Simulation summary

compound; space group; method; isochoric heat capacity (50 K) [J/(mol K)]; isochoric heat capacity (100 K) [J/(mol K)]; isochoric heat capacity (200 K) [J/(mol K)]; isochoric heat capacity (298 K) [J/(mol K)]; isochoric heat capacity (600 K) [J/(mol K)]; isochoric heat capacity (1000 K) [J/(mol K)]; lab value
FeO8RbS2; P-3, #147; r²SCAN+U; 48; 98; 160; 198; 258; 282; -
monoclinic chromic chloride (CrCl3); -; r²SCAN+U+rVV10; 19.6; 49.6; 80.0; 89.6; 97.2; 98.8; heat capacity = 91.8 J/(mol K) (298.15 K, evaluated compilation)
Ca5SnTe6; C2/m, #12; r²SCAN+rVV10; 138; 233; 280; 290; 298; 299; -
Ge6Mn6Zr; P6/mmm, #191; r2SCAN; 57; 174; 270; 298; 317; 322; -